Calculated properties

[GGA-PBEsol] Mg₂LaBa in P4/mmm, #123: ΔE_f = 0.0 eV per atom
[vdW-DF-cx] Ti2Ni-type RhHf₂ (remark: doubtful: it includes the strain energy of another functional's geometry): ΔE_f = -0.6 eV per atom; vs experiment: formation enthalpy = -201 kJ/mol
[r2SCAN meta-GGA] SnPd₂Mg in I4/mmm, #139: ΔE_f = -0.7 eV per atom
[WC] AgRhF₆ in R3̄, #148: ΔE_f = -1.4 eV per atom